Simulation summary

crystal & space group & case & functional & volume [Å³ per atom] & expt. \\
\hline
Ir$_8$Ni & I4/mmm & under biaxial strain of +1% in the (110) plane & DFT-PBEsol & 13.9 & - \\
layered perovskite Sr$_2$MoO$_4$ & I4/mmm & - & DFT-r2SCAN & 14.1 & - \\
GaPTe3Se & P1 & - & DFT-HSE06 & 32.4 & - \\
Pt$_2$Tl$_3$ & P$\bar{3}$m1 & - & DFT-HSE06 & 22.2 & - \\
NaBCl$_4$ & I$\bar{4}$2m & - & DFT-r2SCAN & 23.4 & - \\
Cu3Co4Ni5 & Pmm2 & at 20 GPa & SevenNet-0 (machine-learned potential) & 10.1 & - \\
K$_4$NpO$_5$ & P$\bar{1}$ & - & r²SCAN+U & 17.8 & - \\
Y$_2$Cu$_6$B & Fm$\bar{3}$m & - & r²SCAN+rVV10 & 14.6 & - \\
AuLiCuPSe$_4$ & I$\bar{4}$ & uniaxial strain ε = +0.5% along [001] & DFT-PBEsol & 21.8 & - \\
Ta$_2$NbN$_3$ & P$\bar{6}$2c & - & r²SCAN+SOC & 11.4 & - \\
(C6H10N2)Br2 & P-1 & - & r²SCAN+rVV10 & 10.4 & volume 10.66 Å³/atom (100 K, diffraction) \\
Cs$_2$HgSnS$_4$ & C2 & - & PET-OMat-S (machine-learned potential) & 34.2 & - \\
Cr$_2$Ge$_3$O$_{12}$ & P2$_1$/c & - & r²SCAN+rVV10 & 9.7 & - \\
strontium stannate (SrSnO$_3$) & Imma & - & SevenNet-l3i5 (machine-learned potential) & 13.8 & SrSnO3 (Pnma): volume 13.13 Å³/atom (diffraction) \\
La2Mg2Al15 & R-3m & - & DFT-r2SCAN & 18.9 & - \\
Cd$_3$Y$_3$PtCu$_2$ & P$\bar{6}$2m & - & PET-OMat-S (machine-learned potential) & 21.7 & - \\
TaAgNiCu & I$\bar{4}$m2 & - & MACE-MPA-0 (machine-learned potential) & 14.5 & - \\
yttrium iron borate (YFe$_3$(BO$_3$)$_4$) & P3$_1$21 & - & r²SCAN+U & 9.9 & - \\
Nb$_{11}$V & Cmmm & - & DFT-r2SCAN & 17.7 & - \\
NaBa$_3$Tc$_2$O$_9$ & P$\bar{3}$m1 & - & DFT-r2SCAN & 13.8 & - \\
In2F3 & P21/c & - & r²SCAN+rVV10 & 18.8 & - \\
IrSiP & Pmn21 & - & mBEEF & 14.8 & - \\
In$_4$AlP$_3$SbAs & Cc & P1 ordering, 100% unlike pairs & DFT-r2SCAN & 26.8 & - \\
ordered Ga$_{0.5}$Al$_{0.5}$Sb & R3m & at a pressure of 1 GPa & DFT-r2SCAN & 28.7 & - \\